First-principles data

crystal & space group & lab value & theory & remark & result \\
\hline
indium monoarsenide & - & thermal conductivity 27 W/(m K) (zincblende, 298 K) & Boltzmann equation in r2SCAN+rVV10 & - & share of the lattice thermal conductivity that is tunnelling between modes at 300 K by the Boltzmann equation in r2SCAN 0.84 %; ratio of the best direction's lattice thermal conductivity to the worst's at 300 K by the Boltzmann equation in r2SCAN 1.00; lattice thermal conductivity in its worst direction at 300 K by the Boltzmann equation in r2SCAN 26.96 W/(m K); mean width of the phonons, as a share of their frequency, at 300 K by the Boltzmann equation in r2SCAN 0.96 %; mean lattice thermal conductivity in r2SCAN with dispersion forces at 300 K 26.96 W/(m K) \\
MnCu$_{2}$SiS$_{4}$ & Pmn2$_{1}$, orthorhombic & - & Boltzmann equation in r2SCAN & - & share of the lattice thermal conductivity that is tunnelling between modes at 300 K by the Boltzmann equation in r2SCAN 3.58 %; mean width of the phonons, as a share of their frequency, at 300 K by the Boltzmann equation in r2SCAN 2.60 % \\
spinel magnesium indate & Fd-3m, cubic & - & Boltzmann equation in r2SCAN & - & share of the lattice thermal conductivity that is tunnelling between modes at 300 K by the Boltzmann equation in r2SCAN 2.00 %; ratio of the best direction's lattice thermal conductivity to the worst's at 300 K by the Boltzmann equation in r2SCAN 1.00; lattice thermal conductivity in its worst direction at 300 K by the Boltzmann equation in r2SCAN 24.61 W/(m K); mean width of the phonons, as a share of their frequency, at 300 K by the Boltzmann equation in r2SCAN 1.20 %; mean lattice thermal conductivity at 300 K by the Boltzmann equation in r2SCAN 24.61 W/(m K); mean lattice thermal conductivity in r2SCAN at 300 K in grains of 20 nm 4.5 W/(m K) \\
pyrochlore Lu2Ge2O7 & Fd-3m & - & Boltzmann equation in r2SCAN & - & share of the lattice thermal conductivity that is tunnelling between modes at 300 K by the Boltzmann equation in r2SCAN 13.55 %; ratio of the best direction's lattice thermal conductivity to the worst's at 300 K by the Boltzmann equation in r2SCAN 1.00; lattice thermal conductivity in r2SCAN at 300 K in the worst direction 4.69 W/(m K); mean width of the phonons, as a share of their frequency, at 300 K by the Boltzmann equation in r2SCAN 2.79 %; mean lattice thermal conductivity at 300 K by the Boltzmann equation in r2SCAN 4.69 W/(m K) \\
Na$_{2}$Se$_{2}$O$_{7}$ & P-1, triclinic & - & Boltzmann equation in r2SCAN & - & share of the lattice thermal conductivity that is tunnelling between modes at 300 K by the Boltzmann equation in r2SCAN 36.29 %; ratio of the best direction's lattice thermal conductivity to the worst's at 300 K by the Boltzmann equation in r2SCAN 1.49; lattice thermal conductivity in its worst direction at 300 K by the Boltzmann equation in r2SCAN 0.78 W/(m K); mean width of the phonons, as a share of their frequency, at 300 K by the Boltzmann equation in r2SCAN 6.77 %; mean lattice thermal conductivity in r2SCAN at 300 K 0.984 W/(m K) \\
ordered CuIn$_{0.5}$Ga$_{0.5}$Te$_{2}$ & I-4, tetragonal & - & Boltzmann equation in r2SCAN & - & share of the lattice thermal conductivity that is tunnelling between modes at 300 K by the Boltzmann equation in r2SCAN 1.00 %; ratio of the lattice thermal conductivity in r2SCAN at 300 K in the best direction to that in the worst 1.03; lattice thermal conductivity in r2SCAN at 300 K in the worst direction 7.64 W/(m K); mean width of the phonons, as a share of their frequency, in r2SCAN at 300 K 1.2 %; mean lattice thermal conductivity at 300 K by the Boltzmann equation in r2SCAN 7.82 W/(m K) \\
Mg2VN3 & Cmc21 & - & Boltzmann equation in r2SCAN+rVV10 & - & share of the lattice thermal conductivity that is tunnelling between modes at 300 K by the Boltzmann equation in r2SCAN 1.01 %; ratio of the best direction's lattice thermal conductivity to the worst's at 300 K by the Boltzmann equation in r2SCAN 1.24; lattice thermal conductivity in its worst direction at 300 K by the Boltzmann equation in r2SCAN 30.82 W/(m K); mean width of the phonons, as a share of their frequency, at 300 K by the Boltzmann equation in r2SCAN 0.81 %; mean lattice thermal conductivity at 300 K by the Boltzmann equation in r2SCAN 35.18 W/(m K) \\
silver zinc indium sulfide Ag$_{2}$ZnIn$_{2}$S$_{5}$ & Cm, monoclinic & - & Boltzmann equation in r2SCAN & - & share of the lattice thermal conductivity that is tunnelling between modes at 300 K by the Boltzmann equation in r2SCAN 8.12 %; ratio of the best direction's lattice thermal conductivity to the worst's at 300 K by the Boltzmann equation in r2SCAN 1.88; lattice thermal conductivity in its worst direction at 300 K by the Boltzmann equation in r2SCAN 1.03 W/(m K); mean width of the phonons, as a share of their frequency, at 300 K by the Boltzmann equation in r2SCAN 2.89 %; mean lattice thermal conductivity at 300 K by the Boltzmann equation in r2SCAN 1.43 W/(m K) \\
potassium aluminum antimonide KAlSb$_{4}$ & Pnma, orthorhombic & - & Boltzmann equation in r2SCAN & - & share of the lattice thermal conductivity that is tunnelling between modes at 300 K by the Boltzmann equation in r2SCAN 5.58 %; ratio of the best direction's lattice thermal conductivity to the worst's at 300 K by the Boltzmann equation in r2SCAN 4.42; lattice thermal conductivity in its worst direction at 300 K by the Boltzmann equation in r2SCAN 0.66 W/(m K); mean width of the phonons, as a share of their frequency, at 300 K by the Boltzmann equation in r2SCAN 1.59 %; mean lattice thermal conductivity at 300 K by the Boltzmann equation in r2SCAN 1.42 W/(m K) \\
zinc-blende gallium mononitride & - & GaN (phase not stated): thermal conductivity 2.3 W/(cm K) (single crystal, freestanding bulk, low dislocation density) & Boltzmann equation in r2SCAN & - & share of the lattice thermal conductivity that is tunnelling between modes at 300 K by the Boltzmann equation in r2SCAN 1.00 %; ratio of the best direction's lattice thermal conductivity to the worst's at 300 K by the Boltzmann equation in r2SCAN 1.00; lattice thermal conductivity in its worst direction at 300 K by the Boltzmann equation in r2SCAN 224.11 W/(m K); mean width of the phonons, as a share of their frequency, at 300 K by the Boltzmann equation in r2SCAN 0.20 %; mean lattice thermal conductivity in r2SCAN at 300 K 224.1 W/(m K) \\
magnesium manganese arsenide MgMn$_{2}$As$_{2}$ & P-3m1, trigonal & - & Boltzmann equation in r2SCAN & - & share of the lattice thermal conductivity that is tunnelling between modes at 300 K by the Boltzmann equation in r2SCAN 6.44 %; mean width of the phonons, as a share of their frequency, at 300 K by the Boltzmann equation in r2SCAN 3.35 % \\
platinum disulphide & P-3m1, trigonal & PtS2 (P-3m1): thermal conductivity 85.6 W/(m K) (film, 4 nm, in the basal plane, 295 K, optothermal Raman) & Boltzmann equation in r2SCAN+rVV10 & relaxed again to a c axis 8% longer than its try's & share of the lattice thermal conductivity that is tunnelling between modes at 300 K by the Boltzmann equation in r2SCAN 0.09 %; ratio of the best direction's lattice thermal conductivity to the worst's at 300 K by the Boltzmann equation in r2SCAN 30.34; lattice thermal conductivity in its worst direction at 300 K by the Boltzmann equation in r2SCAN 4.18 W/(m K); mean width of the phonons, as a share of their frequency, at 300 K by the Boltzmann equation in r2SCAN 0.27 %; mean lattice thermal conductivity at 300 K by the Boltzmann equation in r2SCAN 85.91 W/(m K) \\
ordered Ga$_{0.5}$Al$_{0.5}$Sb & R3m, rhombohedral & - & Boltzmann equation in r2SCAN+rVV10 & - & share of the lattice thermal conductivity that is tunnelling between modes at 300 K by the Boltzmann equation in r2SCAN 0.13 %; ratio of the best direction's lattice thermal conductivity to the worst's at 300 K by the Boltzmann equation in r2SCAN 1.09; lattice thermal conductivity in its worst direction at 300 K by the Boltzmann equation in r2SCAN 38.05 W/(m K); mean width of the phonons, as a share of their frequency, at 300 K by the Boltzmann equation in r2SCAN 0.39 %; mean lattice thermal conductivity at 300 K by the Boltzmann equation in r2SCAN 40.24 W/(m K) \\
beryllium selenate & C222$_{1}$, orthorhombic & - & Boltzmann equation in r2SCAN+rVV10 & - & share of the lattice thermal conductivity that is tunnelling between modes at 300 K by the Boltzmann equation in r2SCAN 3.17 %; ratio of the best direction's lattice thermal conductivity to the worst's at 300 K by the Boltzmann equation in r2SCAN 1.43; lattice thermal conductivity in its worst direction at 300 K by the Boltzmann equation in r2SCAN 6.12 W/(m K); mean width of the phonons, as a share of their frequency, at 300 K by the Boltzmann equation in r2SCAN 1.55 %; mean lattice thermal conductivity in r2SCAN with dispersion forces at 300 K 7.2 W/(m K) \\
ordered CuIn$_{0.5}$Al$_{0.5}$Se$_{0.5}$S$_{1.5}$ & P1, triclinic & - & Boltzmann equation in r2SCAN & - & share of the lattice thermal conductivity that is tunnelling between modes at 300 K by the Boltzmann equation in r2SCAN 2.00 %; ratio of the lattice thermal conductivity in r2SCAN at 300 K in the best direction to that in the worst 1.11; lattice thermal conductivity in r2SCAN at 300 K in the worst direction 5.38 W/(m K); mean width of the phonons, as a share of their frequency, in r2SCAN at 300 K 3.4 %; mean lattice thermal conductivity at 300 K by the Boltzmann equation in r2SCAN 5.64 W/(m K) \\
CaSc2O4 & Pnma & - & Boltzmann equation in r2SCAN & - & share of the lattice thermal conductivity that is tunnelling between modes at 300 K by the Boltzmann equation in r2SCAN 9.72 %; ratio of the best direction's lattice thermal conductivity to the worst's at 300 K by the Boltzmann equation in r2SCAN 2.39; lattice thermal conductivity in its worst direction at 300 K by the Boltzmann equation in r2SCAN 4.78 W/(m K); mean width of the phonons, as a share of their frequency, at 300 K by the Boltzmann equation in r2SCAN 1.84 %; mean lattice thermal conductivity at 300 K by the Boltzmann equation in r2SCAN 7.02 W/(m K); mean lattice thermal conductivity in r2SCAN at 300 K in grains of 20 nm 3.84 W/(m K) \\
CdCu$_{2}$GeSeS$_{3}$ & Cm, monoclinic & - & Boltzmann equation in r2SCAN & - & share of the lattice thermal conductivity that is tunnelling between modes at 300 K by the Boltzmann equation in r2SCAN 2.51 %; ratio of the best direction's lattice thermal conductivity to the worst's at 300 K by the Boltzmann equation in r2SCAN 1.34; lattice thermal conductivity in its worst direction at 300 K by the Boltzmann equation in r2SCAN 3.44 W/(m K); mean width of the phonons, as a share of their frequency, at 300 K by the Boltzmann equation in r2SCAN 2.83 %; mean lattice thermal conductivity in r2SCAN at 300 K 4.13 W/(m K) \\
ordered Cd$_{0.2}$Zn$_{0.8}$S & P3m1, trigonal & - & Boltzmann equation in r2SCAN & - & share of the lattice thermal conductivity that is tunnelling between modes at 300 K by the Boltzmann equation in r2SCAN 1.64 %; ratio of the best direction's lattice thermal conductivity to the worst's at 300 K by the Boltzmann equation in r2SCAN 1.79; lattice thermal conductivity in its worst direction at 300 K by the Boltzmann equation in r2SCAN 7.30 W/(m K); mean width of the phonons, as a share of their frequency, in r2SCAN at 300 K 1.8 %; mean lattice thermal conductivity at 300 K by the Boltzmann equation in r2SCAN 11.16 W/(m K) \\
Cu2ZnIn2S5 & Cm & - & Boltzmann equation in r2SCAN & - & share of the lattice thermal conductivity that is tunnelling between modes at 300 K by the Boltzmann equation in r2SCAN 1.65 %; ratio of the best direction's lattice thermal conductivity to the worst's at 300 K by the Boltzmann equation in r2SCAN 1.12; lattice thermal conductivity in its worst direction at 300 K by the Boltzmann equation in r2SCAN 7.78 W/(m K); mean width of the phonons, as a share of their frequency, at 300 K by the Boltzmann equation in r2SCAN 2.14 %; mean lattice thermal conductivity in r2SCAN at 300 K 8.2 W/(m K) \\
Ba-Sn compound Ba$_{3}$Sn$_{2}$ & P4$_{3}$2$_{1}$2, tetragonal & - & Boltzmann equation in r2SCAN & - & share of the lattice thermal conductivity that is tunnelling between modes at 300 K by the Boltzmann equation in r2SCAN 19.00 %; ratio of the best direction's lattice thermal conductivity to the worst's at 300 K by the Boltzmann equation in r2SCAN 1.02; lattice thermal conductivity in its worst direction at 300 K by the Boltzmann equation in r2SCAN 0.70 W/(m K); mean width of the phonons, as a share of their frequency, at 300 K by the Boltzmann equation in r2SCAN 2.10 %; mean lattice thermal conductivity at 300 K by the Boltzmann equation in r2SCAN 0.72 W/(m K); mean lattice thermal conductivity in r2SCAN at 300 K in grains of 50 nm 0.5 W/(m K) \\
LiVCl4 & C2/m & - & Boltzmann equation in r2SCAN+rVV10 & - & share of the lattice thermal conductivity that is tunnelling between modes at 300 K by the Boltzmann equation in r2SCAN 6.89 %; mean width of the phonons, as a share of their frequency, at 300 K by the Boltzmann equation in r2SCAN 5.29 % \\
ordered Mg$_{0.5}$Zn$_{0.5}$S & P-4m2, tetragonal & - & Boltzmann equation in r2SCAN & - & share of the lattice thermal conductivity that is tunnelling between modes at 300 K by the Boltzmann equation in r2SCAN 0.51 %; ratio of the best direction's lattice thermal conductivity to the worst's at 300 K by the Boltzmann equation in r2SCAN 1.26; lattice thermal conductivity in its worst direction at 300 K by the Boltzmann equation in r2SCAN 15.10 W/(m K); mean width of the phonons, as a share of their frequency, at 300 K by the Boltzmann equation in r2SCAN 0.96 %; mean lattice thermal conductivity in r2SCAN at 300 K 17.7 W/(m K) \\